DFT results

* CsDyS2 (#194): r2SCAN+rVV10 (remark: without LO-TO splitting) highest Γ-point phonon frequency 291 cm^-1
* Ti3Ni2IrGa3 (#189): r2SCAN meta-GGA Ti-site μ_spin magnitude (incl. SOC) 0.28 μ_B, Ni-site μ_spin magnitude (incl. SOC) 0.23 μ_B, total spin magnetic moment with spin-orbit coupling 1.55 μB per formula unit
* Sr4Au3Ge (Pmm2): r2SCAN meta-GGA V/N 29.5 A^3/atom
* Pt2GaGe (#59): r2SCAN meta-GGA E_f -0.58 eV per atom
* SrSbH (R3m): r2SCAN meta-GGA E_f -0.68 eV per atom
* Ce3Pd5Si (#74): r2SCAN meta-GGA V/N 20.3 A^3/atom [observed: volume 20.23 Å³/atom (diffraction)]
* tetragonal GeO2(100)/cubic SrZrO3(100) interface: r2SCAN+rVV10 ideal work of separation 1.28 J m-2, shortest interfacial contact distance 1.78 Å, interface dipole potential step ΔV 2.02 eV
* melt-quenched amorphous Si28Sc9.8O45.4N16.8: r2SCAN meta-GGA (remark: a learned potential made the glass) energy of formation (E_form) -2.519 eV per atom
* KPdPS4 (#136), calculated at 300 K: r2SCAN+rVV10 median mean free path (MFP) of heat-conducting phonons 6.0 nm, median phonon group velocity (heat-carrying modes) 2.8 km/s, median phonon lifetime (heat-carrying modes) 1.8 ps
* La4CTe (C2/c): r2SCAN meta-GGA ρλ along the worst axis 48.8 ×10⁻¹⁶ Ω m², transport spin polarization Pt -2 %
* CsNaPaS3 (#11): r2SCAN+rVV10 magnitude of e²qQ/h at the Na site 2.44 MHz, highest Na NQR frequency 1.32 MHz
* (S8)3(AsBr3) (#160): r2SCAN+rVV10 magnitude of e²qQ/h at the Br site 412 MHz, highest Br NQR frequency 206 MHz
* RbGa3S5 (#14): r2SCAN+rVV10 D_calc 3.35 g/cm³, formation energy with respect to competing phases -12 meV/atom, energy of cohesion 3.84 eV per atom
* chalcopyrite InGaP2 (I-42d), P vacancy: r2SCAN with HSE06 band edges unpaired electron count at charge +1 0.00, unpaired electron count at charge 0 1, unpaired electron count at charge -1 0.00, unpaired electron count at charge -2 1
* Hf2TiS2Se4 (P3m1): r2SCAN meta-GGA (remark: doubtful: the gap is so narrow that the bands may be crossed or inverted) theoretical Eg 0.12 eV
* AlSb (F-43m): r2SCANh bulk modulus B0 57 GPa [observed: bulk modulus 58.1 GPa]